Calculated properties

Cd2Ge3TeS5 (space group Cc), temperature: 300; Boltzmann equation in PET-MAD, on a structure that the potential relaxed and DFT didn't; isotropic average of the lattice thermal conductivity κl at room temperature from MLP-based BTE calculations: 0.50 W m-1 K-1; κph at room temperature along the most thermally conductive direction, from the BTE using a machine learning potential (MLP): 0.62 W m-1 K-1; smallest principal value of the MLIP-based BTE lattice thermal conductivity tensor at room temperature: 0.43 W m-1 K-1; ratio of largest to smallest principal lattice thermal conductivity at room temperature from the phonon Boltzmann equation with a machine-learnt potential: 1.46; isotopically pure mean κL at room temperature (MLIP, BTE): 0.50 W m-1 K-1; MLIP-BTE average phonon linewidth normalized by frequency at room temperature: 5.02 %
CdO (space group F-43m), temperature: 300; Boltzmann equation in PET-MAD, on a structure that the potential relaxed and DFT didn't; isotropic average of the lattice thermal conductivity κl at room temperature from MLP-based BTE calculations: 14.45 W m-1 K-1; κph at room temperature along the most thermally conductive direction, from the BTE using a machine learning potential (MLP): 14.45 W m-1 K-1; smallest principal value of the MLIP-based BTE lattice thermal conductivity tensor at room temperature: 14.45 W m-1 K-1; ratio of largest to smallest principal lattice thermal conductivity at room temperature from the phonon Boltzmann equation with a machine-learnt potential: 1.00; isotopically pure mean κL at room temperature (MLIP, BTE): 14.87 W m-1 K-1; MLIP-BTE average phonon linewidth normalized by frequency at room temperature: 1.29 %
NiMgO2 (space group P4/mmm), temperature: 300; Boltzmann equation in PET-OMat, on a structure that the potential relaxed and DFT didn't (remark: without scattering by spins); isotropic average of the lattice thermal conductivity κl at room temperature from MLP-based BTE calculations: 33.02 W m-1 K-1; κph at room temperature along the most thermally conductive direction, from the BTE using a machine learning potential (MLP): 34.07 W m-1 K-1; smallest principal value of the MLIP-based BTE lattice thermal conductivity tensor at room temperature: 30.92 W m-1 K-1; ratio of largest to smallest principal lattice thermal conductivity at room temperature from the phonon Boltzmann equation with a machine-learnt potential: 1.10; isotopically pure mean κL at room temperature (MLIP, BTE): 34.27 W m-1 K-1; aa component of the lattice thermal conductivity tensor at room temperature (phonon Boltzmann equation, ML interatomic potential): 34.07 W m-1 K-1
WRh2O6 (space group P-31m), temperature: 300; Boltzmann equation in PET-MAD, on a structure that the potential relaxed and DFT didn't; isotropic average of the lattice thermal conductivity κl at room temperature from MLP-based BTE calculations: 25.42 W m-1 K-1; κph at room temperature along the most thermally conductive direction, from the BTE using a machine learning potential (MLP): 26.58 W m-1 K-1; smallest principal value of the MLIP-based BTE lattice thermal conductivity tensor at room temperature: 23.09 W m-1 K-1; ratio of largest to smallest principal lattice thermal conductivity at room temperature from the phonon Boltzmann equation with a machine-learnt potential: 1.15; isotopically pure mean κL at room temperature (MLIP, BTE): 25.55 W m-1 K-1; MLIP-BTE average phonon linewidth normalized by frequency at room temperature: 1.00 %
MgB12C2 (space group Imma), temperature: 300; Boltzmann equation in PET-MAD, on a structure that the potential relaxed and DFT didn't; isotropic average of the lattice thermal conductivity κl at room temperature from MLP-based BTE calculations: 30.59 W m-1 K-1; κph at room temperature along the most thermally conductive direction, from the BTE using a machine learning potential (MLP): 36.82 W m-1 K-1; smallest principal value of the MLIP-based BTE lattice thermal conductivity tensor at room temperature: 23.36 W m-1 K-1; ratio of largest to smallest principal lattice thermal conductivity at room temperature from the phonon Boltzmann equation with a machine-learnt potential: 1.58; isotopically pure mean κL at room temperature (MLIP, BTE): 35.76 W m-1 K-1; MLIP-BTE average phonon linewidth normalized by frequency at room temperature: 0.34 %
HgCu2O4 (space group I41/a), temperature: 300; Boltzmann equation in PET-MAD, on a structure that the potential relaxed and DFT didn't; isotropic average of the lattice thermal conductivity κl at room temperature from MLP-based BTE calculations: 4.77 W m-1 K-1; κph at room temperature along the most thermally conductive direction, from the BTE using a machine learning potential (MLP): 5.11 W m-1 K-1; smallest principal value of the MLIP-based BTE lattice thermal conductivity tensor at room temperature: 4.59 W m-1 K-1; ratio of largest to smallest principal lattice thermal conductivity at room temperature from the phonon Boltzmann equation with a machine-learnt potential: 1.11; isotopically pure mean κL at room temperature (MLIP, BTE): 4.79 W m-1 K-1; MLIP-BTE average phonon linewidth normalized by frequency at room temperature: 2.04 %
Li2BeSiS4 (space group I-4), temperature: 300; Boltzmann equation in PET-MAD, on a structure that the potential relaxed and DFT didn't; isotropic average of the lattice thermal conductivity κl at room temperature from MLP-based BTE calculations: 13.25 W m-1 K-1; κph at room temperature along the most thermally conductive direction, from the BTE using a machine learning potential (MLP): 13.56 W m-1 K-1; smallest principal value of the MLIP-based BTE lattice thermal conductivity tensor at room temperature: 12.64 W m-1 K-1; ratio of largest to smallest principal lattice thermal conductivity at room temperature from the phonon Boltzmann equation with a machine-learnt potential: 1.07; isotopically pure mean κL at room temperature (MLIP, BTE): 13.49 W m-1 K-1; MLIP-BTE average phonon linewidth normalized by frequency at room temperature: 0.68 %
Al3GaN4 (space group R3m), temperature: 300, grain: 20; Boltzmann equation in PET-MAD, on a structure that the potential relaxed and DFT didn't; isotropic average of the lattice thermal conductivity κl at room temperature from MLP-based BTE calculations: 131.23 W m-1 K-1; κph at room temperature along the most thermally conductive direction, from the BTE using a machine learning potential (MLP): 166.69 W m-1 K-1; smallest principal value of the MLIP-based BTE lattice thermal conductivity tensor at room temperature: 60.31 W m-1 K-1; ratio of largest to smallest principal lattice thermal conductivity at room temperature from the phonon Boltzmann equation with a machine-learnt potential: 2.76; isotopically pure mean κL at room temperature (MLIP, BTE): 136.87 W m-1 K-1; MLIP-BTE average phonon linewidth normalized by frequency at room temperature: 0.20 %
MgGeTeO6 (space group P42nm), temperature: 300, grain: 20; Boltzmann equation in PET-MAD, on a structure that the potential relaxed and DFT didn't; isotropic average of the lattice thermal conductivity κl at room temperature from MLP-based BTE calculations: 22.99 W m-1 K-1; κph at room temperature along the most thermally conductive direction, from the BTE using a machine learning potential (MLP): 25.98 W m-1 K-1; smallest principal value of the MLIP-based BTE lattice thermal conductivity tensor at room temperature: 21.50 W m-1 K-1; ratio of largest to smallest principal lattice thermal conductivity at room temperature from the phonon Boltzmann equation with a machine-learnt potential: 1.21; isotopically pure mean κL at room temperature (MLIP, BTE): 23.80 W m-1 K-1; MLIP-BTE average phonon linewidth normalized by frequency at room temperature: 0.83 %
ilmenite-type ZnGeO3, temperature: 300; Boltzmann equation in PET-MAD, on a structure that the potential relaxed and DFT didn't; isotropic average of the lattice thermal conductivity κl at room temperature from MLP-based BTE calculations: 9.16 W m-1 K-1; κph at room temperature along the most thermally conductive direction, from the BTE using a machine learning potential (MLP): 9.89 W m-1 K-1; smallest principal value of the MLIP-based BTE lattice thermal conductivity tensor at room temperature: 7.71 W m-1 K-1; ratio of largest to smallest principal lattice thermal conductivity at room temperature from the phonon Boltzmann equation with a machine-learnt potential: 1.28; isotopically pure mean κL at room temperature (MLIP, BTE): 9.35 W m-1 K-1; MLIP-BTE average phonon linewidth normalized by frequency at room temperature: 1.78 %
TaCu2LiSe4 (space group P-42m), temperature: 300; Boltzmann equation in PET-MAD, on a structure that the potential relaxed and DFT didn't; isotropic average of the lattice thermal conductivity κl at room temperature from MLP-based BTE calculations: 4.86 W m-1 K-1; κph at room temperature along the most thermally conductive direction, from the BTE using a machine learning potential (MLP): 6.09 W m-1 K-1; smallest principal value of the MLIP-based BTE lattice thermal conductivity tensor at room temperature: 2.41 W m-1 K-1; ratio of largest to smallest principal lattice thermal conductivity at room temperature from the phonon Boltzmann equation with a machine-learnt potential: 2.53; isotopically pure mean κL at room temperature (MLIP, BTE): 4.92 W m-1 K-1; MLIP-BTE average phonon linewidth normalized by frequency at room temperature: 2.46 %
CaMg2Bi2 (space group P-3m1), temperature: 300; Boltzmann equation in PET-MAD, on a structure that the potential relaxed and DFT didn't; isotropic average of the lattice thermal conductivity κl at room temperature from MLP-based BTE calculations: 3.81 W m-1 K-1; κph at room temperature along the most thermally conductive direction, from the BTE using a machine learning potential (MLP): 3.90 W m-1 K-1; smallest principal value of the MLIP-based BTE lattice thermal conductivity tensor at room temperature: 3.62 W m-1 K-1; ratio of largest to smallest principal lattice thermal conductivity at room temperature from the phonon Boltzmann equation with a machine-learnt potential: 1.08; isotopically pure mean κL at room temperature (MLIP, BTE): 3.83 W m-1 K-1; MLIP-BTE average phonon linewidth normalized by frequency at room temperature: 1.68 %; vs observed: thermal conductivity 2.9 W/(m K) (polycrystal, 302 K, less the electrons' part)
AlHg2CuTe4 (space group Pmn21), temperature: 300; Boltzmann equation in PET-MAD, on a structure that the potential relaxed and DFT didn't; isotropic average of the lattice thermal conductivity κl at room temperature from MLP-based BTE calculations: 1.26 W m-1 K-1; κph at room temperature along the most thermally conductive direction, from the BTE using a machine learning potential (MLP): 1.34 W m-1 K-1; smallest principal value of the MLIP-based BTE lattice thermal conductivity tensor at room temperature: 1.13 W m-1 K-1; ratio of largest to smallest principal lattice thermal conductivity at room temperature from the phonon Boltzmann equation with a machine-learnt potential: 1.18; isotopically pure mean κL at room temperature (MLIP, BTE): 1.26 W m-1 K-1; MLIP-BTE average phonon linewidth normalized by frequency at room temperature: 3.80 %
Cu2YO4 (space group I41/a), temperature: 300; Boltzmann equation in PET-OMat, on a structure that the potential relaxed and DFT didn't; isotropic average of the lattice thermal conductivity κl at room temperature from MLP-based BTE calculations: 11.11 W m-1 K-1; κph at room temperature along the most thermally conductive direction, from the BTE using a machine learning potential (MLP): 11.49 W m-1 K-1; smallest principal value of the MLIP-based BTE lattice thermal conductivity tensor at room temperature: 10.92 W m-1 K-1; ratio of largest to smallest principal lattice thermal conductivity at room temperature from the phonon Boltzmann equation with a machine-learnt potential: 1.05; isotopically pure mean κL at room temperature (MLIP, BTE): 11.17 W m-1 K-1; MLIP-BTE average phonon linewidth normalized by frequency at room temperature: 1.35 %
Ga2Se3 (space group P61), temperature: 300; Boltzmann equation in PET-MAD, on a structure that the potential relaxed and DFT didn't; isotropic average of the lattice thermal conductivity κl at room temperature from MLP-based BTE calculations: 3.58 W m-1 K-1; κph at room temperature along the most thermally conductive direction, from the BTE using a machine learning potential (MLP): 3.86 W m-1 K-1; smallest principal value of the MLIP-based BTE lattice thermal conductivity tensor at room temperature: 3.44 W m-1 K-1; ratio of largest to smallest principal lattice thermal conductivity at room temperature from the phonon Boltzmann equation with a machine-learnt potential: 1.12; isotopically pure mean κL at room temperature (MLIP, BTE): 3.66 W m-1 K-1; MLIP-BTE average phonon linewidth normalized by frequency at room temperature: 1.12 %; vs observed: Ga2Se3 (α, F-43m): thermal conductivity 0.51 W/(m K) (300 K)
Sn2CaO5 (space group Pbam), temperature: 300; Boltzmann equation in PET-MAD, on a structure that the potential relaxed and DFT didn't; isotropic average of the lattice thermal conductivity κl at room temperature from MLP-based BTE calculations: 2.01 W m-1 K-1
Mn2La2O7 (space group Fd-3m), temperature: 300; Boltzmann equation in PET-OMat, on a structure that the potential relaxed and DFT didn't; isotropic average of the lattice thermal conductivity κl at room temperature from MLP-based BTE calculations: 4.74 W m-1 K-1; κph at room temperature along the most thermally conductive direction, from the BTE using a machine learning potential (MLP): 4.74 W m-1 K-1; smallest principal value of the MLIP-based BTE lattice thermal conductivity tensor at room temperature: 4.74 W m-1 K-1; ratio of largest to smallest principal lattice thermal conductivity at room temperature from the phonon Boltzmann equation with a machine-learnt potential: 1.00; isotopically pure mean κL at room temperature (MLIP, BTE): 4.75 W m-1 K-1; MLIP-BTE average phonon linewidth normalized by frequency at room temperature: 2.33 %
Ba3As2O8 (space group R-3m), temperature: 300; Boltzmann equation in PET-MAD, on a structure that the potential relaxed and DFT didn't; isotropic average of the lattice thermal conductivity κl at room temperature from MLP-based BTE calculations: 1.69 W m-1 K-1; κph at room temperature along the most thermally conductive direction, from the BTE using a machine learning potential (MLP): 2.07 W m-1 K-1; smallest principal value of the MLIP-based BTE lattice thermal conductivity tensor at room temperature: 1.50 W m-1 K-1; ratio of largest to smallest principal lattice thermal conductivity at room temperature from the phonon Boltzmann equation with a machine-learnt potential: 1.38; isotopically pure mean κL at room temperature (MLIP, BTE): 1.69 W m-1 K-1; MLIP-BTE average phonon linewidth normalized by frequency at room temperature: 4.08 %
Sr3TeO6 (space group P21/c), temperature: 300; Boltzmann equation in PET-MAD, on a structure that the potential relaxed and DFT didn't; isotropic average of the lattice thermal conductivity κl at room temperature from MLP-based BTE calculations: 1.31 W m-1 K-1; κph at room temperature along the most thermally conductive direction, from the BTE using a machine learning potential (MLP): 1.61 W m-1 K-1; smallest principal value of the MLIP-based BTE lattice thermal conductivity tensor at room temperature: 1.03 W m-1 K-1; ratio of largest to smallest principal lattice thermal conductivity at room temperature from the phonon Boltzmann equation with a machine-learnt potential: 1.56; isotopically pure mean κL at room temperature (MLIP, BTE): 1.31 W m-1 K-1; MLIP-BTE average phonon linewidth normalized by frequency at room temperature: 3.06 %